First-principles data

Task: estimate the HSE06 result for trigonal lanthanum chromium rhenium oxide (LaCrReO<sub>6</sub>) (space group P-31c).
Answer: computed minimum direct energy gap 1.48 eV

Q: What does HSE06 give for monoclinic cesium thallium vanadium oxide (CsTlV<sub>2</sub>O<sub>6</sub>) (space group C2/c)?
A: The computed minimum direct energy gap is 4.12 eV, the computed SOC-corrected band gap is 3.89 eV and the computed min. direct gap (incl. SOC) is 4.09 eV.

Q: What does HSE06 give for triclinic vanadium chloride (VCl<sub>3</sub>) (space group P-1)?
A: The computed minimum direct energy gap is 2.86 eV.
In the lab, VCl3 (R-3) shows a band gap of 2.08 eV (film, 1 layer, 4.3 K, scanning tunnelling spectroscopy).

Q: What does HSE06 give for CaTiO(PO4) (space group C2/c)?
A: The computed minimum direct energy gap is 2.98 eV.

Task: estimate the HSE06 result for chalcopyrite ZnGeP<sub>2</sub> (space group I-42d).
Answer: computed minimum direct energy gap 2.06 eV, computed SOC-corrected band gap 1.92 eV, density ρ 4.13 g cm⁻³ and E<sub>hull</sub> (compound itself excluded from the hull) -36 meV per atom
Experimentally, it has a smallest direct gap of 2.34 eV (chalcopyrite, 298 K, at Gamma), a band gap of 2.2 eV (chalcopyrite, 0 K, direct) and a density of 4.17 g/cm³ (chalcopyrite).

Task: estimate the HSE06 result for Pb2PtO6 (space group Pnnm).
Answer: computed minimum direct energy gap 1.17 eV, computed SOC-corrected band gap 0.92 eV and computed min. direct gap (incl. SOC) 1.15 eV

Q: What does r2SCAN give for AgSeO₄ (space group Pnma, orthorhombic)?
A: The computed minimum direct energy gap is 0.63 eV.

Task: estimate the HSE06 result for RbNa2CuS2 (space group I4/mmm).
Answer: computed minimum direct energy gap 3.61 eV and computed SOC-corrected band gap 3.09 eV

Q: What does HSE06 give for tetragonal potassium sodium nickel fluoride (K<sub>2</sub>NaNiF<sub>6</sub>) (space group I4/mmm)?
A: The computed minimum direct energy gap is 2.82 eV.

Task: estimate the r²SCAN+rVV10 result for tetragonal potassium mercury tin selenide (K<sub>2</sub>HgSnSe<sub>4</sub>) (space group I-42m).
Answer: computed minimum direct energy gap 1.99 eV and computed SOC-corrected band gap 1.85 eV
In the lab, K2HgSnSe4 (tetragonal) shows a band gap of 2.01 eV.

Task: estimate the HSE06 result for trigonal KSO<sub>3</sub>Cl (space group P-3m1).
Answer: computed minimum direct energy gap 6.00 eV and computed SOC-corrected band gap 6.00 eV

Q: What does HSE06 give for rhombohedral Cs<sub>2</sub>Nd<sub>2</sub>Se<sub>3</sub>S (space group R-3m) (remark: 4f levels left out)?
A: The computed minimum direct energy gap is 2.62 eV and the computed SOC-corrected band gap is 2.49 eV.